WC gives orthorhombic AlBNP (Pmc21) (-1.5% biaxial strain in the (100) plane) a computed smallest direct gap of 0.871 eV.
HSE06+SOC gives mobile holes (h⁺) in hexagonal lanthanum fluoride (LaF3) (P63/mmc) a Seebeck coefficient at 900 K (doping 1e+18 per cm³) of 764 μV/K, a Seebeck coefficient at 900 K (doping 1e+19 per cm³) of 566 μV/K, a Seebeck coefficient at 900 K (doping 1e+20 per cm³) of 369 μV/K and a Seebeck coefficient at 900 K (doping 1e+21 per cm³) of 184 μV/K.
r²SCAN+rVV10 gives monoclinic intermetallic Ba8RhPt2 (C2/m) an energy above hull of 91 meV/atom, a cohesive energy of 3.62 eV/atom, a density of 5.17 g/cm³ and a formation energy with spin-orbit coupling of -0.330 eV/atom.
HSE06+D3(BJ) gives monoclinic lead chloride (PbCl4) (C2/c) (at 1.5 GPa) a volume of 27 Å³ per atom. In experiments on PbCl4 (C2/c) at ambient pressure, the volume is 30.40 Å³/atom (150 K, diffraction).